Calculated properties

Within r2SCAN+rVV10, the lithium thallium mercury sulfide LiTlHg₂S₄ (I4̄2m, no. 121) is found to have a theoretical band gap of 0.7 eV.
Within r2SCAN+rVV10, amorphous Ta58Ge25Zn9Al8 oxide (remark: a learned potential made the glass) is found to have a density of 6.42 g/cm³.
the francium rubidium zinc fluoride Fr₂RbZnF₆ (Fm3̄m, no. 225) was studied in r2SCAN, where its permittivity at 633 nm (ε1) equals 2.5 and its permittivity at 633 nm (ε2) equals 0.02.
Arsenic replacing sulfur (As_S) in tetragonal chalcocite (cuprous sulfide) was studied in r2SCAN with HSE06 band edges (remark: further charges may be stable), where its unpaired electrons (charge 0) equals 1 and its unpaired electrons (charge -1) equals 0.00.
Within r2SCAN, the praseodymium iron silicide PrFe₂Si₂ (I4/mmm, no. 139) is found to have a unscreened plasma energy of free electrons of 3.83 eV, a least unscreened plasma energy over polarisations of 3.50 eV, a lowest plasmon of 15.78 eV, a sunlight absorbed by an opaque piece of 49 %, a daylight through a 10 nm film of 33 % and a width of hyperbolic range of 0.00 eV.
Within r2SCAN+rVV10, AuSn4Te5 (I4/mmm) is found to have a bulk modulus of 52 GPa.
Y4CrOS6 (Pmn21) was studied in r2SCAN, where its energy of formation equals -2.3 eV/atom.
the calcium manganese phosphide CaMnP₂ (Pnma, no. 62) was studied in r2SCAN, where its field gradient Vzz (Ca) equals 0.82 ×10²¹ V/m², its field gradient's asymmetry (Ca) equals 0.31, its quadrupole coupling size (Ca) equals 0.804 MHz, its highest NQR line (Ca) equals 0.171 MHz, its field gradient Vzz (Mn) equals 2.59 ×10²¹ V/m² and its field gradient's asymmetry (Mn) equals 0.15.
Within r2SCAN shifted to the HSE06 gap, Ca₂GaGeN (P2₁/m, no. 11) is found to have a theoretical onset above band gap of 1.23 eV, an onset of direct absorption at 10 per μm of 1.71 eV, a direct absorption at 589 nm of 38 per μm and an efficiency of an ideal solar cell 0.5 μm thick by direct absorption of 3.5 %.
intermetallic Hf₂V₃Pt (R3̄m, no. 166) was studied in r2SCAN, where its field gradient Vzz (Hf) equals -9.34 ×10²¹ V/m², its field gradient's asymmetry (Hf) equals 0.00, its quadrupole coupling size (Hf) equals 761 MHz, its highest NQR line (Hf) equals 163 MHz, its field gradient Vzz (V) equals -2.00 ×10²¹ V/m² and its field gradient's asymmetry (V) equals 0.43.
Within r2SCAN, the yttrium nickel silicide Y₂Ni₁₂Si₇ (P6̄, no. 174) is found to have a bulk modulus of 178 GPa.
Within r2SCAN, the ZrGa₂/4H-SiC(0001̄) interface is found to have an interface energy of 2.05 J/m².
Electrons in CaTe3O8 (C2/c) was studied in r2SCAN + spin-orbit coupling, where its highest power factor over relaxation time (300 K) equals 16 ×10¹⁰ W/(m K² s), its highest power factor over relaxation time (600 K) equals 35 ×10¹⁰ W/(m K² s) and its highest power factor over relaxation time (900 K) equals 49 ×10¹⁰ W/(m K² s).
Within r2SCAN with HSE06 band edges, chlorine replacing oxygen (Cl_O) in ferroelectric LN (remark: further charges may be stable) is found to have an emission width at 300 K (hole capture at charge 0) of 0.61 eV.
the barium calcium lead chloride BaCa₂PbCl₈ (P2/m, no. 10) was studied in r2SCAN+rVV10, where its theoretical least direct gap equals 4.77 eV and its theoretical band gap with spin-orbit coupling equals 3.88 eV.
SrAu4Zn2 (I4/mmm) was studied in r2SCAN, where its states at the Fermi level per eV per atom of its element (Sr 4d) equals 0.42, its states at the Fermi level per eV per atom of its element (Au 5d) equals 0.047 and its states at the Fermi level per eV per atom of its element (Zn 3d) equals 0.005.
Within r2SCAN, amorphous Fe₀.₈₅Co₀.₀₅B₀.₀₅P₀.₀₅ (remark: a learned potential made the glass; some cells are partly ordered; this method failed its lab check) is found to have a vibrational thermal conductivity at 300 K of 0.96 W/(m K).
Electron carriers in strontium calcium oxide SrCa₅O₆ (C2/m, no. 12) was studied in HSE06 + spin-orbit coupling, where its Seebeck coefficient at 600 K (doping 1e+18 per cm³) equals -614 μV/K, its Seebeck coefficient at 600 K (doping 1e+19 per cm³) equals -416 μV/K, its Seebeck coefficient at 600 K (doping 1e+20 per cm³) equals -225 μV/K and its Seebeck coefficient at 600 K (doping 1e+21 per cm³) equals -73 μV/K.
Within r2SCAN, harmonic, Ni3RhAl4 (P4/mmm) is found to have a lowest optical phonon at Γ (negative if imaginary) by r2SCAN of 111 cm⁻¹, a highest phonon at Γ without the LO shift by r2SCAN of 402 cm⁻¹, a lowest phonon among the waves that double the cell (negative if imaginary) by r2SCAN of 59 cm⁻¹, a most imaginary phonon (negative, or 0 if there is none) by r2SCAN of 0 cm⁻¹, a top of the phonon spectrum by r2SCAN of 402 cm⁻¹ and a mean phonon frequency by r2SCAN of 238 cm⁻¹.
Within r2SCAN, a MAX-phase Ti₂AlN(101̄0) slab is found to have a work function of 4.0 eV.
Within r2SCAN, a neutral hydrogen monovacancy (V_H) in francium beryllium hydride Fr₂BeH₄ (Pnma, no. 62) (4c position, (x, y, z) = (0.42, 0.25, 0.6), hydrogen-rich environment) is found to have a defect formation energy of 1.4 eV.
Within PBEsol+D3(BJ), I2Br (C2) (+1% uniaxial strain along [100], other dimensions held) (remark: doubtful) is found to have a hole mass (harmonic mean over directions) of 0.981 m_e.
Within r2SCAN+U, the barium molybdenum oxide BaMoO₃ (C222₁, no. 20) is found to have a distance to the next valence band of its spin of 0.00 eV.
Within r2SCAN+rVV10, P2₁/c Co₂Al₉(101) grown on Pbcn W₂C(101) is found to have a work of separation of 4.24 J/m² and a shortest distance across of 1.99 Å.
Within r2SCAN+rVV10, the lanthanum yttrium zirconium arsenide La₂YZrAs₄ (P2/m, no. 10) is found to have an electrons per atom (filled shells, La 5d) of 2.0, an electrons per atom (filled shells, La 4f) of 0.2, a band centre from the Fermi level (filled shells, La 4f) of -2.02 eV, an electrons per atom (filled shells, Y 4d) of 2.0, an electrons per atom (filled shells, Zr 4d) of 2.8 and a band centre from the Fermi level (filled shells, Zr 4d) of -2.86 eV.
CsKLaBiS₄ (P2/m, no. 10) was studied in PET-OMat-S+D3(BJ) (machine-learned potential), where its volume equals 30 Å³/atom.
Within r2SCAN+DMFT at 600 K with a fixed double counting, paramagnetic, V₂SnC MAX phase (double counting: fixed, bands: r2scan, kelvin: 600) is found to have a paramagnet's gap by DMFT of 0.0 eV, a mass enhancement by DMFT of 1.24, an electronic heat capacity coefficient γ by DMFT, per formula unit of 7.0 mJ/(mol K²), a paramagnet's largest lasting local moment along one axis by DMFT of 0.18 μB and a largest instantaneous local moment along one axis by DMFT of 1.79 μB.
Within r2SCAN with HSE06 band edges, Zn on Cu's site in CuZn3InS5 (P1) (site 1a at 0.5 0.87 0.4) (remark: further charges may be stable) is found to have a unpaired electrons (charge +1) of 0.00 and a unpaired electrons (charge 0) of 1.
the PtSn₂/Si(110) interface was studied in r2SCAN with HSE06 band edges (remark: this method failed its lab check), where its electron barrier equals 0.61 eV and its hole barrier equals 0.51 eV.
Within r2SCAN, intermetallic Zr₅Ga₄ (P6₃/mcm, no. 193) (remark: has imaginary modes) is found to have a most imaginary phonon frequency of -23 cm-1 and a highest phonon frequency of 253 cm-1.
Experiment gives undoped Sr2Sb2O2S3 (P21/c) a band gap of 2.44 eV (powder, diffuse reflectance). Within BLYP, nitrogen replacing sulfur (N_S) (10-fold site) in Sr₂Sb₂O₂S₃ (C2/m, no. 12) (on 1 of 9 sublattice sites) is found to have a theoretical widest gap near the Fermi level of 0.863 eV and a theoretical gap between filled and empty levels of 0.000 eV.
Within r2SCAN, Ba3Au4Si4 (C2/m) is found to have a reflectance (450 nm) of 35 %, a reflectance (550 nm) of 48 %, a reflectance (633 nm) of 56 % and a reflectance (650 nm) of 57 %.